Reported measurements

Researchers measured LiH6BrO7 (P63mc, Z = 2, 296 K, diffraction) and found that its unit-cell volume is 295 Å³.

When CeFe4As12 (filled skutterudite, Im-3, 34 atoms per cell) is measured, the unit-cell volume is 571 Å³.

When EuBiW2O9 (Pnma, 52 atoms per cell, 293 K, diffraction) is measured, the unit-cell volume is 727 Å³.

Researchers measured VCu2HO5 (Pnma, 72 atoms per cell, diffraction) and found that its unit-cell volume is 773 Å³.

When BaYSi4N7 (P63mc, 26 atoms per cell, powder) is measured, the unit-cell volume is 313 Å³.

When Ru4Sn6Y (I-42m, Z = 2) is measured, the unit-cell volume is 458 Å³.

When Mg (cph, P63/mmc, 2 atoms per cell) is measured, the unit-cell volume is 46 Å³.

When Os2Sc (C14, P63/mmc, 12 atoms per cell) is measured, the unit-cell volume is 197 Å³.

Researchers measured Tl2KMoF6 (elpasolite, Fm-3m, 40 atoms per cell, powder diffraction) and found that its unit-cell volume is 724 Å³.

When B3H12N (Cmcm, 64 atoms per cell, 150 K, diffraction) is measured, the unit-cell volume is 496 Å³.

Researchers measured YC2 (CaC2 type, I4/mmm, Z = 2, 297 K, neutron diffraction) and found that its unit-cell volume is 83 Å³.

Researchers measured H13C5NO (P21/c, 80 atoms per cell, 205 K, diffraction) and found that its unit-cell volume is 656 Å³.

Researchers measured NaH4C3BrO4 (P-1, Z = 4, 293 K, diffraction) and found that its unit-cell volume is 606 Å³.

When FeH9C5N2Cl4 (P212121, 84 atoms per cell, 100 K, diffraction) is measured, the unit-cell volume is 1140 Å³.

When ZnS (15R, R3m, hexagonal axes, Z = 15) is measured, the unit-cell volume is 595 Å³.

When H5CNCl (P21/c, 32 atoms per cell, 100 K, diffraction) is measured, the unit-cell volume is 299 Å³.

When ZnAu2F8 (P21/c, Z = 2, diffraction) is measured, the unit-cell volume is 310 Å³.

Researchers measured UFeS3 (Cmcm, 20 atoms per cell, 296 K, diffraction) and found that its unit-cell volume is 384 Å³.

Researchers measured Na8Si46 (type-I clathrate, Pm-3n, 54 atoms per cell, 298 K) and found that its unit-cell volume is 1060 Å³.

When Na2S2O3 (Pna21, 84 atoms per cell, diffraction) is measured, the unit-cell volume is 1350 Å³.

Researchers measured Sb7Pd20 (R-3, hexagonal axes, 81 atoms per cell, diffraction) and found that its unit-cell volume is 1310 Å³.

When PrRu4P12 (filled skutterudite, Im-3, 34 atoms per cell, 300 K, synchrotron diffraction) is measured, the unit-cell volume is 520 Å³.

When CoTe (B8_1, P63/mmc, 4 atoms per cell) is measured, the unit-cell volume is 70 Å³.

When CsLa2CuSe4 (Cmcm, 32 atoms per cell, diffraction) is measured, the unit-cell volume is 955 Å³.

Researchers measured LuMnO3 (P63cm, Z = 6, diffraction) and found that its unit-cell volume is 361 Å³.

Researchers measured V3Sn (Pm-3n, 8 atoms per cell, diffraction) and found that its unit-cell volume is 122 Å³.

When Ce3Ni13B2 (P6/mmm, Z = 1, 298 K) is measured, the unit-cell volume is 233 Å³.

Researchers measured Tm4RhIn (F-43m, 96 atoms per cell, X-ray diffraction) and found that its unit-cell volume is 2390 Å³.

Researchers measured KRb2InF6 (Fm-3m, Z = 4, 298 K, diffraction) and found that its unit-cell volume is 751 Å³.

Researchers measured NaMgPO4 (P212121, 84 atoms per cell, 293 K, diffraction) and found that its unit-cell volume is 918 Å³.

When Ge2Bi2Te5 (trigonal, P-3m1, Z = 1, XRD) is measured, the unit-cell volume is 277 Å³.

When KV2H6C2P2O10 (P-1, 46 atoms per cell, 293 K, diffraction) is measured, the unit-cell volume is 536 Å³.